r²SCAN predicts that zinc-blende cadmium telluride (+1.2% biaxial strain in the (001) plane) has an electron effective mass of 0.09 electron masses. Experiment gives unstrained CdTe (F-43m) an electron mass of 0.096 m_e.
PET-OMat-S (machine-learned potential) gives orthorhombic FePtPdNi (Pmmm, no. 47) (+1.2% biaxial strain in the (100) plane) an energy relative to the unstrained cell of 2.617 meV/atom and a mean in-plane stress, positive in tension of 2.498 GPa.
HSE06@PBE gives rutile germania (P4$_2$/mnm, no. 136) (+1.5% biaxial strain in the (001) plane, other dimensions held) a computed smallest direct gap of 3.088 eV. Measurements on unstrained GeO2 (rutile, P42/mnm) find a band gap of 4.68 eV.
r2SCAN+rVV10 predicts that trigonal GeSb$_4$Te$_4$ (P$\bar{3}$m1, no. 164) has a magnetic moment of 0.0 μB per atom.
GGA-PBE predicts that tetragonal AlBP$_2$ (P$\bar{4}$m2, no. 115) (-0.75% biaxial strain in the (110) plane) has a volume of 16 Å³ per atom.
r2SCAN+rVV10 predicts that orthorhombic K$_3$WP$_3$ (Cmc2$_1$, no. 36) has a magnetic moment of 0.0 μB per atom.
r²SCAN predicts that rhombohedral Ra$_2$AcBiO$_6$ (R$\bar{3}$, no. 148) has a formation energy of -2.5 eV per atom.
HSE06@PBE predicts that orthorhombic indium gallium zinc oxide (Imma, no. 74) has a computed smallest direct gap of 2.981 eV. Experimentally, ZnInGaO4 (R-3m) has a band gap of 3.5 eV (single crystal).
r²SCAN gives NbBe2H9 (P-6) a density of 1.93 g/cm³, an energy above competing phases of 101 meV/atom and a cohesive energy of 2.93 eV/atom.
r²SCAN gives monoclinic LiBeB (P2$_1$/m, no. 11) a magnetic moment of 0.0 μB per atom.
optB88-vdW predicts that cubic TiPdGe (F$\bar{4}$3m, no. 216) has a lowest optical phonon at the zone centre (negative if imaginary) of 196.3 cm⁻¹.
r2SCAN+D4 predicts that monoclinic vanadium antimonate (P2$_1$/m, no. 11) has a volume of 16 Å³ per atom.
r2SCAN+D3(BJ) gives monoclinic W$_3$MoS$_6$Te$_2$ (Pm, no. 6) an electron effective mass of 0.64 electron masses.
GGA-PBEsol gives tetragonal YInN$_2$ (P$\bar{4}$m2, no. 115) a lowest optical phonon at the zone centre (negative if imaginary) of 131.8 cm⁻¹, a mean electronic relative permittivity of 7.270, a mean lattice thermal conductivity at 300 K of 38.54 W/(m K), a lattice thermal conductivity across the c axis at 300 K of 44.58 W/(m K), a lattice thermal conductivity along the c axis at 300 K of 26.47 W/(m K) and a mean lattice thermal conductivity at 300 K with a single isotope of each element of 38.65 W/(m K).
r²SCAN gives tetragonal YInSn$_2$ (P4/mmm, no. 123) a phonon-limited resistivity at 300 K of 15 μΩ cm.
r2SCAN+D4 gives tetragonal Li$_7$O$_2$I$_3$ (I4/mmm, no. 139) a volume of 17 Å³ per atom.